First-principles data

Crystal & Space group & System & Method & Remark & Result & experiment \\
\hline
monoclinic Rb₂KNaCu₂Sb₂ & Pm, #6 & - & PBEsol0 & - & calculated E_g^dir 2.425 eV & - \\
beta-gallium oxide & C2/m, #12 & titanium-on-gallium substitution neighboring a nitrogen-on-oxygen substitution (Ti_Ga–N_O) & r2SCAN & at or just beyond a band edge in HSE06 & (0/-) thermodynamic transition level above the valence band edge 3.64 eV & - \\
orthorhombic GaAl₂P₂Sb & Imm2, #44 & - & r2SCAN & - & hole effective mass (harmonic mean over directions) 0.260 m_0; G_H 44.98 GPa; VRH-averaged elastic modulus E 112.6 GPa; ν_H 0.252; empirically predicted hardness H_V 6.792 GPa & - \\
monoclinic Au₃Ag₂ & C2/m, #12 & +2.4% (001) biaxial strain, out-of-plane dimension fixed & EAM (force field) & - & total energy per atom referenced to zero strain 16.19 meV per atom; half-trace of the in-plane stress tensor (compression negative) 5.876 GPa & - \\
Ag4Au4Te & I4/mmm & - & r2SCAN & - & interband ε_2 at 3 eV 8.0; interband ε_2 at 5 eV 5.4 & - \\
orthorhombic KHoZnSe₃ & Cmcm, #63 & - & HSE06 & 4f levels left out & calculated smallest valence-to-conduction band separation at the same k-point 3.07 eV & - \\
CoAuSe2 & R-3m & - & r2SCAN & - & DOS at the Fermi level 0.047 per eV per atom & - \\
MgO & Fm-3m & interstitial H next to interstitial H & PBE0 & - & (2+/0) thermodynamic transition level above the valence band edge 3.86 eV; (0/2-) thermodynamic transition level above the valence band edge 6.44 eV & - \\
Li2PbPuCl8 & P-1 & - & r2SCAN+rVV10 & - & J_s 0.14 T & - \\
BaAg2SiSe4 & I-42m & electrons & r2SCAN + spin-orbit coupling & The undoped crystal's own electrons and holes change the coefficient by 10 μV/K or more up to 10¹⁸ per cm³ at 900 K, and the second set's often at heavier doping and lower temperature too. Those values hang on the gap, and on giving electrons and holes the same relaxation time. r2SCAN usually makes a gap too narrow. HSE06 gives these bands a gap of 1.21 eV & maximum PF/τ at 300 K 1.8 ×10¹⁰ W/(m K² s); maximum PF/τ at 600 K 5.0 ×10¹⁰ W/(m K² s); maximum PF/τ at 900 K 9.2 ×10¹⁰ W/(m K² s) & - \\
hexagonal BaCa₂In₆O₁₂ & P6̄, #174 & valence-band holes & HSE06 + spin-orbit coupling & - & thermopower at 600 K for a doping level of 1e+18 cm⁻³ 817 μV/K; thermopower at 600 K for a doping level of 1e+19 cm⁻³ 618 μV/K; thermopower at 600 K for a doping level of 1e+20 cm⁻³ 420 μV/K; thermopower at 600 K for a doping level of 1e+21 cm⁻³ 224 μV/K & - \\
Ga2HfCl6 & P-31m & - & HSE06 & - & calculated smallest valence-to-conduction band separation at the same k-point 3.82 eV; calculated E_gap with SO coupling 3.75 eV; calculated direct band gap with SOC 3.75 eV & - \\
1L-GaTe/PtTe₂ & - & - & r2SCAN+rVV10 & - & work per unit area to rigidly separate the interface 0.292 J/m²; monolayer–substrate separation 3.35 angstrom; WF of the contact 4.41 eV; vacuum level shift on adding the 2D layer -0.0843 eV & - \\
tetragonal Y₅Rh₂Sn & I4/mcm, #140 & - & r2SCAN & - & net spin moment 0.0 Bohr magnetons per atom & - \\
triclinic CdHg₂SeO₆ & P1̄, #2 & - & MACE-MPA-0+D3(BJ) (machine-learned potential) & - & volume per atom 16 Å3/atom & volume = 15.30 Å³/atom (diffraction) \\
orthorhombic CaNiIn₂ & Cmcm, #63 & - & PBEsol+DMFT & - & long-time d-shell moment in the paramagnet (maximum over sites) 0.044 μB; largest instantaneous d-electron local moment 0.931 μB; quasiparticle mass enhancement 1/Z 1.105 & - \\
orthorhombic EuAuIn₂ & Cmcm, #63 & element: In & r2SCAN, with a core hole & - & mean E_B(In 3d5/2) with the core hole included 443.79 eV; largest In 3d5/2 core-level shift between any two sites 0.00 eV & - \\
BaBi2Ga2O7 & C2 & - & r2SCAN & - & K_0 39 GPa & - \\
hexagonal La₅Si₃O₁₃ & P6₃/m, #176 & (101̄0) slab & r2SCAN & - & valence band maximum below the vacuum level 4.1 eV & - \\
triclinic Nd₂As₄O₉ & P1̄, #2 & - & r2SCAN & - & electron effective mass along a direction 27° from [111̄] 1.4 m_0; electron effective mass along a direction 14° from [111] 1.9 m_0; electron effective mass along a direction 18° from [11̄0] 4.6 m_0 & - \\
tetragonal NbAg₄ & I4/m, #87 & - & MACE-MPA-0 (machine-learned potential) & - & G_H 33.59 GPa; VRH-averaged elastic modulus E 91.16 GPa; elastic constant C11 144.7 GPa; elastic constant C12 90.67 GPa; elastic constant C13 89.41 GPa; elastic constant C33 129.8 GPa & - \\
InS & Pnnm & temperature: 300 & PBEsol & - & c-axis lattice thermal conductivity at 300 K (BTE, PBEsol) 5.88 W m⁻¹ K⁻¹ & - \\
monoclinic Na₂HgCl₂Br₂ & C2, #5 & - & MVS & - & electron band mass 0.52 m_0 & - \\
tetragonal CaPbZn₂F₈ & I4̄, #82 & - & r2SCAN & - & electron mass m* in the basal (ab) plane 1.2 m_0; m_e* along c 6.2 m_0 & - \\
TlClO3 & R3m & electrons & HSE06 + spin-orbit coupling & - & maximum S²σ/τ at 300 K for abs(S) ≥ 100 μV/K 18 ×10¹⁰ W/(m K² s) & - \\
trigonal LiCaYBr₆ & P3̄1c, #163 & - & r2SCAN+rVV10 & - & ΔE(VB1–VB2) 0.05 eV & - \\
hexagonal ScRh₃Ge₂ & P6₃/mmc, #194 & - & r2SCAN & - & scandium 3d density of states at the Fermi energy per eV per scandium atom 0.32; rhodium 4d density of states at the Fermi energy per eV per rhodium atom 0.29; germanium 4s density of states at the Fermi energy per eV per germanium atom 0.026; germanium 4p density of states at the Fermi energy per eV per germanium atom 0.23 & - \\
monoclinic Mg₂CdSe₃ & Cc, #9 & - & r2SCAN+rVV10 and r2SCAN & - & average LO phonon energy 33 meV & - \\
KMnF3 & Pnma & - & r2SCAN+U & - & electron band mass 0.53 m_0 & - \\
NbSn3S8 & - & Ta substituting for Nb in a sheet, 1 in 4 & r2SCAN & - & calculated maximum bandgap in the neighbourhood of the Fermi energy 0.452 eV & - \\
rhombohedral YSbO₃ & R3m, #160 & - & r2SCAN & - & modulus of rigidity (G) 24.9 GPa; tensile modulus 66.8 GPa; Poisson ratio 0.34; crystal density 4.84 g/cc; modulus of hydrostatic compression 61.0 GPa; universal anisotropic index 0.85 & - \\
rhombohedral Mn₄Cr₃Se₈ & R3̄m, #166 & - & r2SCAN & - & chromium site moment 3.22 μB & - \\